DFT results

Q: What does PBEsol+DMFT give for Zr3Ti3Sn2Pb in P-62m?
A: The Sommerfeld parameter γ is 18.180 mJ/(mol K²).

Q: What does r²SCAN, harmonic, at constant volume give for BaPd2In in Pmmn?
A: The r2SCAN harmonic phonon heat capacity at 298 K is 97.2 J/(mol K).

Q: What does r²SCAN+rVV10 give for La3CoBi in Pnma?
A: The energy above hull (E$_{hull}$) is 1 meV per atom, the cohesive energy is 4.63 eV per atom, the DOS at the Fermi level is 0.54 per eV per atom, the unrenormalised electronic heat capacity coefficient is 6.40 mJ/(mol K²), the mass density is 7.55 g cm⁻³ and the formation energy with SOC is -0.576 eV per atom.

Task: estimate the r²SCAN result for ZrIrZn$_{2}$ in Pmmn.
Answer: energy above hull (E$_{hull}$) 66 meV per atom, cohesive energy 4.51 eV per atom, DOS at the Fermi level 0.37 per eV per atom, unrenormalised electronic heat capacity coefficient 3.48 mJ/(mol K²), mass density 10.94 g cm⁻³ and formation energy with SOC -0.561 eV per atom

Q: What does r²SCAN give for YMnSb$_{3}$ in Pbcm?
A: The energy above hull (E$_{hull}$) is 66 meV per atom, the cohesive energy is 3.58 eV per atom, the DOS at the Fermi level is 0.36 per eV per atom, the unrenormalised electronic heat capacity coefficient is 4.30 mJ/(mol K²), the mass density is 6.91 g cm⁻³ and the formation energy with SOC is -0.588 eV per atom.

Task: estimate the r²SCAN+DMFT at 600 K with a fixed double counting result for V$_{2}$AlN in P6$_{3}$/mmc.
Answer: relative DMFT spectral weight of the magnetic ions at the poorer gap edge (taken as 0 for no gap or a gap set by a wide band) 0.00 % and electronic heat capacity coefficient by DMFT 6.36 mJ/(mol K²)

Task: estimate the first-order quasi-harmonic phonons in HSE06 (with r²SCAN's k-mesh correction) result for YAgO2 in R-3m.
Answer: average linear thermal expansion coefficient at 300 K (HSE06) 4.7 10⁻⁶/K, mean α$_{L}$ (HSE06, 300–1000 K) 5.9 10⁻⁶/K, thermodynamic Grüneisen parameter at 300 K calculated with the HSE06 hybrid functional 0.74, HSE06 thermal pressure coefficient at 300 K 1.55 MPa/K, HSE06 bulk modulus (Reuss average) at 300 K 108.1 GPa and isobaric molar heat capacity at 300 K using the HSE06 hybrid functional 83.6 J/(mol K)

Q: What does r²SCAN give for Hf$_{2}$N$_{2}$Se in P$\bar{3}$m1?
A: The constant-volume heat capacity at 50 K is 24.0 J/(mol K), the constant-volume heat capacity at 100 K is 54.5 J/(mol K), the constant-volume heat capacity at 200 K is 83.5 J/(mol K), the constant-volume heat capacity at 298 K is 100.0 J/(mol K), the constant-volume heat capacity at 600 K is 117.0 J/(mol K) and the constant-volume heat capacity at 1000 K is 121.5 J/(mol K).

Task: estimate the PBEsol+DMFT result for a (0 1 0) slab of RuCoCu$_{2}$Al$_{5}$ in Imm2 (d$_{slab}$ = 6.2 Å).
Answer: Sommerfeld parameter γ 14.967 mJ/(mol K²)

Q: What does a learned potential, quasi-harmonic to first order, at constant pressure, on a structure that the potential relaxed and DFT didn't give for BN in Imm2?
A: The C$_{p}$ at 300 K (MLIP) is 18.8 J/(mol K).
When BN (phase not stated) is measured, the heat capacity is 19.72 J/(mol K) (298 K).

Task: estimate the PBEsol+DMFT result for Mo3VSe4Te4 in Pm (-4.5% uniaxial strain along [010]).
Answer: Sommerfeld parameter γ 14.77 mJ/(mol K²)

Task: estimate the r²SCAN result for Bi$_{2}$O(PO$_{4}$) in C2/c.
Answer: constant-volume heat capacity at 50 K 47.2 J/(mol K), constant-volume heat capacity at 100 K 83.2 J/(mol K), constant-volume heat capacity at 200 K 123.2 J/(mol K), constant-volume heat capacity at 298 K 147.2 J/(mol K), constant-volume heat capacity at 600 K 180.0 J/(mol K) and constant-volume heat capacity at 1000 K 191.2 J/(mol K)

Q: What does r²SCAN give for Ba$_{2}$Au$_{3}$Ga$_{4}$Sn in P$\bar{4}$m2?
A: The energy above hull (E$_{hull}$) is 15 meV per atom, the cohesive energy is 3.49 eV per atom, the DOS at the Fermi level is 0.46 per eV per atom, the unrenormalised electronic heat capacity coefficient is 10.9 mJ/(mol K²), the mass density is 8.94 g cm⁻³ and the formation energy with SOC is -0.611 eV per atom.

Q: What does r²SCAN give for Ba$_{4}$Pd$_{2}$Ag$_{5}$ in P2/m?
A: The energy above hull (E$_{hull}$) is 75 meV per atom, the cohesive energy is 3.11 eV per atom, the DOS at the Fermi level is 0.37 per eV per atom, the unrenormalised electronic heat capacity coefficient is 9.6 mJ/(mol K²) and the mass density is 6.63 g cm⁻³.

Task: estimate the r²SCAN result for Sc4Ni3Al16 in P4/mmm.
Answer: energy above hull (E$_{hull}$) 31 meV per atom, cohesive energy 4.31 eV per atom, DOS at the Fermi level 0.23 per eV per atom, unrenormalised electronic heat capacity coefficient 12.7 mJ/(mol K²) and mass density 3.50 g cm⁻³

Task: estimate the PBEsol+DMFT result for L12 Ni$_{3}$Ge in Pm$\bar{3}$m (-0.8% uniaxial deformation along [111]).
Answer: Sommerfeld parameter γ 7.756 mJ/(mol K²)

Q: What does r²SCAN+rVV10 give for amorphous La/Si-doped HfO$_{2}$ (18 cation % La and 5 cation % Si) (remark: a learned potential made the glass)?
A: The vibrational entropy at 300 K is 2.53 k_B per atom and the zero-point energy per atom is 66.6 meV per atom.

Q: What does r²SCAN give for MoFeRhPt in I$\bar{4}$m2?
A: The energy above hull (E$_{hull}$) is 43 meV per atom, the cohesive energy is 5.60 eV per atom, the DOS at the Fermi level is 0.53 per eV per atom, the unrenormalised electronic heat capacity coefficient is 4.96 mJ/(mol K²), the mass density is 13.22 g cm⁻³ and the formation energy with SOC is -0.246 eV per atom.

Q: What does PBEsol+DMFT give for Ba$_{3}$NiRu$_{2}$Ir$_{3}$As$_{6}$ in F222?
A: The Sommerfeld parameter γ is 22.41 mJ/(mol K²).

Task: estimate the r²SCAN, harmonic result for Ti$_{5}$Sn$_{3}$ in P6$_{3}$/mcm.
Answer: vibrational entropy S$_{vib}$ at 298 K (r2SCAN) 251.2 J/(mol K), ω$_{max}$(Γ) (r2SCAN, no LO-TO splitting) 322 cm⁻¹, largest imaginary phonon frequency (r2SCAN, given as negative, 0 if none) 0 cm⁻¹, lowest zone-centre optical mode frequency calculated with r2SCAN (negative if imaginary) 78 cm⁻¹, average phonon frequency (r2SCAN) 183 cm⁻¹ and r2SCAN ZPE 34.0 meV per atom

Q: What does r²SCAN give for Ti$_{6}$Si$_{2}$S in P$\bar{6}$2m?
A: The energy above hull (E$_{hull}$) is 2 meV per atom, the cohesive energy is 5.37 eV per atom, the DOS at the Fermi level is 0.65 per eV per atom, the unrenormalised electronic heat capacity coefficient is 13.77 mJ/(mol K²) and the mass density is 4.60 g cm⁻³.

Task: estimate the r²SCAN result for La2Pt3CuZn4 in P-4m2.
Answer: energy above hull (E$_{hull}$) 52 meV per atom, cohesive energy 4.21 eV per atom, DOS at the Fermi level 0.49 per eV per atom, unrenormalised electronic heat capacity coefficient 11.6 mJ/(mol K²), mass density 10.38 g cm⁻³ and formation energy with SOC -0.718 eV per atom

Task: estimate the r²SCAN result for TiTe3O8 in Ia-3.
Answer: 50 K vibrational entropy 25 J/(mol K), 100 K vibrational entropy 74 J/(mol K), 200 K vibrational entropy 175 J/(mol K), 298 K vibrational entropy 258 J/(mol K), 600 K vibrational entropy 438 J/(mol K) and 1000 K vibrational entropy 584 J/(mol K)

Task: estimate the r²SCAN result for CrRh$_{4}$Pt in Pmmm.
Answer: energy above hull (E$_{hull}$) 72 meV per atom, cohesive energy 5.24 eV per atom, DOS at the Fermi level 1.16 per eV per atom, unrenormalised electronic heat capacity coefficient 16.50 mJ/(mol K²), mass density 13.13 g cm⁻³ and formation energy with SOC -0.088 eV per atom

Task: estimate the PET-OMAD-S (machine-learned potential) result for RuSn in Pm-3m.
Answer: α$_{V}$/3 (300 K) 10.64 10⁻⁶/K, thermodynamic Grüneisen parameter γ$_{th}$ at 300 K 2.296, constant-pressure heat capacity (Cp) at 300 K 48.72 J/(mol K) and entropy (298.15 K) 69.48 J/(mol K)

Q: What does r²SCAN give for Pr$_{2}$SiO$_{4}$Te in Pbcm?
A: The constant-volume heat capacity at 50 K is 37.6 J/(mol K), the constant-volume heat capacity at 100 K is 80.8 J/(mol K), the constant-volume heat capacity at 200 K is 128.0 J/(mol K), the constant-volume heat capacity at 298 K is 153.6 J/(mol K), the constant-volume heat capacity at 600 K is 183.2 J/(mol K) and the constant-volume heat capacity at 1000 K is 193.6 J/(mol K).

Q: What does r²SCAN give for La$_{2}$Zn$_{4}$GeSi$_{3}$ in P$\bar{4}$m2?
A: The energy above hull (E$_{hull}$) is 57 meV per atom, the cohesive energy is 3.62 eV per atom, the DOS at the Fermi level is 0.26 per eV per atom, the unrenormalised electronic heat capacity coefficient is 6.2 mJ/(mol K²) and the mass density is 6.06 g cm⁻³.

Q: What does r²SCAN give for Ca$_{2}$Ru$_{2}$BP$_{2}$ in C2/m?
A: The energy above hull (E$_{hull}$) is 53 meV per atom, the cohesive energy is 5.14 eV per atom, the DOS at the Fermi level is 0.29 per eV per atom, the unrenormalised electronic heat capacity coefficient is 4.76 mJ/(mol K²) and the mass density is 4.74 g cm⁻³.

Q: What does r²SCAN+rVV10 give for BaPdBi$_{2}$ in Cmmm?
A: The energy above hull (E$_{hull}$) is 49 meV per atom, the cohesive energy is 3.65 eV per atom, the DOS at the Fermi level is 0.17 per eV per atom, the unrenormalised electronic heat capacity coefficient is 1.56 mJ/(mol K²), the mass density is 8.98 g cm⁻³ and the formation energy with SOC is -0.690 eV per atom.

Q: What does r²SCAN give for molybdic oxide (MoO3) in R3c?
A: The constant-volume heat capacity at 50 K is 10.8 J/(mol K), the constant-volume heat capacity at 100 K is 30.0 J/(mol K), the constant-volume heat capacity at 200 K is 57.6 J/(mol K), the constant-volume heat capacity at 298 K is 72.0 J/(mol K), the constant-volume heat capacity at 600 K is 90.0 J/(mol K) and the constant-volume heat capacity at 1000 K is 96.0 J/(mol K).
Measurements on MoO3 (Pnma) find a heat capacity of 75 J/(mol K) (298.15 K, evaluated compilation).

Q: What does PBEsol+DMFT give for a (1 0 1) slab of CaLaCo$_{4}$As$_{4}$ in P4/mmm (d$_{slab}$ = 11.1 Å)?
A: The Sommerfeld parameter γ is 33.17 mJ/(mol K²).

Q: What does PET-OMAD-S (machine-learned potential) give for Sc$_{3}$Al$_{2}$N$_{5}$ in Immm?
A: The lowest optical-branch frequency at the BZ center (negative for an imaginary mode) is 113.5 cm⁻¹, the α$_{V}$/3 (300 K) is 8.902 10⁻⁶/K, the thermodynamic Grüneisen parameter γ$_{th}$ at 300 K is 1.919, the constant-pressure heat capacity (Cp) at 300 K is 186.3 J/(mol K) and the entropy (298.15 K) is 149.1 J/(mol K).